Computed values

KAu3SeS [No. 156] | r2SCAN+rVV10 | effective mass of electrons in the (001) plane 0.34 mₑ | effective mass of electrons along the crystallographic c axis 0.99 mₑ
a-B0.58Si0.2Al0.16P0.06O1.66 | DFT (r2SCAN) (remark: a learned potential made the glass) | static k value 4.017
Li2BaCaSb2 [No. 164] | DFT (PBEsol) | lowest Γ-point phonon frequency excluding acoustic modes (imaginary reported as negative) 71.88 1/cm | mean phonon thermal conductivity κph at a temperature of 300 K 2.067 W/mK | lattice contribution to the thermal conductivity normal to the c axis at 300 K 2.344 W/mK | c-axis phonon thermal conductivity κph at T = 300 K 1.512 W/mK | mean phonon thermal conductivity κph at 300 K, excluding phonon-isotope scattering 2.089 W/mK
Tc(SeO3)2 [No. 14] | DFT (r2SCAN) | electron effective mass m* 9.40 mₑ
RbBa2CrBr8 [P2/m] | r2SCAN+U+rVV10 | ΔEf -1.90 eV per atom
KSmP4O12 [No. 15], at 300 K | DFT (r2SCAN) | lattice thermal conductivity κL 1.1 W/mK | κ_lat without phonon-isotope scattering 1.1 W/mK | lattice thermal conductivity at a grain size of 100 nm 1.1 W/mK | thermal diffusivity α (lattice only) 0.57 mm²/s | CV per unit volume 2.00 MJ/(m³ K) | heat-capacity-weighted anharmonic phonon linewidth as a percentage of frequency 4.4
Ni5Rh2Pd2 [No. 2] | DFT (r2SCAN) | average Ni Bader charge 0.18 e | average Rh Bader charge -0.19 e | average Pd Bader charge -0.27 e
a-Zn0.47Sn0.37Ga0.16O1.45 | r2SCAN+rVV10 (remark: a learned potential made the glass; this method failed its lab check; its conductivities tend to be low) | Allen-Feldman thermal conductivity at 600 K 0.929 W/mK
SbSeBr [Pnma] | diffusion Monte Carlo on cohesion (with LDA's fixed nodes) | diffusion Monte Carlo cohesive energy 2.672 eV per atom
Cu5AgBe3B [No. 99] | DFT (r2SCAN) | volumetric mass density 7.43 g cm⁻³ | cohesive energy per atom 3.87 eV per atom | density of states at the Fermi level 0.25 per eV per atom
Pm-3m CsAu(110) on R-3c Al2O3(0001) | r2SCAN+rVV10 with HSE06 band edges | valence band step from the substrate to the film 2.97 eV | conduction band step from the substrate to the film -4.16 eV
SO2 [No. 41] | r2SCAN+rVV10 | bulk modulus 12 GPa
GeS2 [No. 122] | DFT (r2SCAN) | fixed-lattice el-ph contribution to dE_g/dT at 300 K -1.08 meV/K | electron-phonon zero-point renormalization of the band gap (fixed lattice) -243 meV | constant-volume vibrational band-gap renormalisation at 300 K -451 meV
Mg2NF [No. 166] | DFT (r2SCAN) | E_hull 104 meV per atom | cohesive energy per atom 4.19 eV per atom | volumetric mass density 3.08 g cm⁻³; vs observed: Mg2NF (tetragonal, I41/amd): density = 3.07 g/cm³ (X-ray density, powder X-ray diffraction)
BaHf4S8 [No. 166] | r2SCAN+rVV10 | principal EFG component Vzz at the Ba site -9.64 ×10²¹ V/m² | barium electric field gradient (EFG) asymmetry parameter 0.00 | absolute value of eQV_zz/h at the barium nucleus 55.0 MHz | highest zero-field quadrupole resonance frequency of the Ba nuclei 27.5 MHz
Ni0.7Ca0.15Si0.15 amorphous alloy | DFT (r2SCAN) (remark: a learned potential made the glass) | gravimetric density 6.272 g cm⁻³ | formation energy -0.209 eV per atom
Ti3Rh2Cu [P4/mmm] | DFT (r2SCAN) | ΔEf -0.56 eV per atom
Sr4CrN4 [Pnma] | DFT (r2SCAN) | E_hull 78 meV per atom | cohesive energy per atom 4.21 eV per atom | volumetric mass density 4.29 g cm⁻³
B4N2PAs [No. 156] | TM | electronic DOS in a window of about ±0.2 eV centered on the Fermi energy 0.088 states/eV per atom
CoBi3 [P21/c], (011) surface | r2SCAN+rVV10 | workfunction 3.97 eV
ZnSnAs2 [No. 160], at 300 K | r2SCAN+rVV10 | median mean free path (MFP) of heat-conducting phonons 180 nm | median heat-carrier speed 2.2 km s⁻¹ | κ-weighted median phonon relaxation time 85 ps
CsLiHgS2 [No. 67] | r2SCAN+rVV10 | high-frequency edge of the phonon DOS 410 1/cm | highest LO phonon frequency at Γ 410 1/cm | average phonon frequency 170 1/cm | Debye temperature ΘD based on the mean phonon frequency ⟨ω⟩ 326 K | maximum phonon gap 98 1/cm | ZPE 31.6 meV per atom
SrMgRhGe2 [No. 119] | DFT (r2SCAN) | principal EFG component Vzz at the Sr site -0.03 ×10²¹ V/m² | principal EFG component Vzz at the Mg site 0.34 ×10²¹ V/m² | magnesium electric field gradient (EFG) asymmetry parameter 0.00 | absolute value of eQV_zz/h at the magnesium nucleus 1.63 MHz | highest zero-field quadrupole resonance frequency of the Mg nuclei 0.488 MHz | principal EFG component Vzz at the Rh site 0.50 ×10²¹ V/m²
P-62m Pt2Ge(10-11) on Immm RbO(011) | r2SCAN+rVV10 | shortest nearest-neighbor distance across the interface 2.10 Å | interfacial dipole shift 3.23 eV
La2Y3Si4 [No. 14] | DFT (r2SCAN) | ΔEf -0.85 eV per atom
Mn2AlO2F3 [No. 115] | r2SCAN+U | volumetric mass density 4.17 g cm⁻³ | E_hull (compound itself excluded from the hull) 193 meV per atom
NaNd2OsO6 [No. 14] | DFT (r2SCAN) | volume per atom 13.0 Å3/atom; vs observed: volume = 12.94 Å³/atom (294 K, diffraction)
MgSiO3 post-perovskite | DFT (r2SCAN) | Si 3p orbital occupancy per atom 0.9 | DOS-weighted average of E − E_VBM over occupied Si 3p states -5.32 eV | O 2p orbital occupancy per atom 5.2 | DOS-weighted average of E − E_VBM over occupied O 2p states -3.12 eV
BaS (100)/Ga2Se3 (010) | r2SCAN+rVV10 | work per unit area to separate the interface into two free surfaces 0.552 J/m2 | shortest nearest-neighbor distance across the interface 2.24 Å | interfacial dipole shift -1.71 eV
LiBaAs [No. 187], holes | r2SCAN + SOC (remark: The undoped crystal's own electrons and holes change the coefficient by 10 μV/K or more up to 10¹⁸ per cm³ at 900 K, and the second set's often at heavier doping and lower temperature too. Those values hang on the gap, and on giving electrons and holes the same relaxation time. r2SCAN usually makes a gap too narrow. HSE06 gives these bands a gap of 1.20 eV) | Seebeck coefficient α for a doping density of 1e+18/cm³ at 300 K 421 μV/K | Seebeck coefficient α for a doping density of 1e+19/cm³ at 300 K 232 μV/K | Seebeck coefficient α for a doping density of 1e+20/cm³ at 300 K 96 μV/K | Seebeck coefficient α for a doping density of 1e+21/cm³ at 300 K 38 μV/K
Pnnm CrB4(100) on I4/mmm OsAl2(001) | r2SCAN+rVV10 (remark: this method failed a lab check: work of separation) | work per unit area to separate the interface into two free surfaces 3.85 J/m2
K3YF6 [P21/c] | DFT (PBEsol) | highest zone-centre mode frequency (LO/TO splitting included) 463 1/cm